Simulation summary

tetragonal Mg<sub>2</sub>Pd<sub>5</sub>GeSi<sub>2</sub> in P4/mbm by r²SCAN -> worst-axis resistivity scaling figure of merit ρ<sub>0</sub> × λ 18.7 ×10⁻¹⁶ Ω m²
KAlBiH in P3m1 by PBEsol -> effective mass of electrons 0.06 m0
monoclinic Sr<sub>2</sub>Mg<sub>2</sub>Ga in C2/c by r²SCAN -> density of states at the Fermi level 0.57 per eV per atom
tetragonal YCo<sub>2</sub>Ge<sub>2</sub> in I4/mmm, (001) in-plane biaxial strain of +3% by PBEsol -> lowest optical phonon frequency at Γ (imaginary shown as negative) 133.1 1/cm
triclinic TiV<sub>3</sub>O<sub>8</sub> in P1 by HSE06 -> calculated minimum vertical gap between the valence and conduction bands 2.35 eV
monoclinic vanadium pentasulfide in C2/c by PBEsol -> DOS near E<sub>F</sub> (about ±0.4 eV) 0.464 states/eV per atom, spin polarization around the Fermi energy 14.64 %, largest single-site spin moment (m<sub>max</sub>) 1.488 μB
Pt in Fm-3m by r²SCAN -> cell volume per atom 15.3 Å³ per atom [observed: volume = 15.09 Å³/atom (diffraction)]
Y5RuSn2 in Pnma by r²SCAN -> cell volume per atom 27.1 Å³ per atom
Pd5GaBi in P4/mmm by r²SCAN -> free-carrier plasma energy without interband screening 3.62 eV, lowest bare plasma energy over all polarisations 3.29 eV, plasmonic figure of merit −ε′/ε″ at 633 nm 0.49, absorptance averaged over the solar spectrum in the opaque limit 35 %, T<sub>vis</sub> of a 10 nm film 20 %, spectral width of the hyperbolic regime 0.00 eV
V<sub>3</sub>Ge in contact with GaN(0001) by r²SCAN -> interface energy 1.31 J/m^2
monoclinic Sc<sub>6</sub>SiSe<sub>5</sub> in C2/m by r²SCAN -> λ<sub>ep</sub> 0.30, partial λ of the lowest three phonon branches relative to λ<sub>tot</sub> 12 %, superconducting critical temperature T<sub>c</sub> 0.00 K, T<sub>c</sub> (anisotropic) 0.00 K, γ (with electron-phonon mass enhancement) 19 mJ/(K² mol of formula units), sum of the spin-up and spin-down DOS at the Fermi energy 0.51 per eV per atom
cubic Sr<sub>2</sub>AlUO<sub>6</sub> in Fm-3m by r2SCAN+U -> average Bader volume per Sr atom 16.6 Å^3, average Bader volume per Al atom 3.2 Å^3, average Bader volume per U atom 14.3 Å^3, average Bader volume per O atom 13.5 Å^3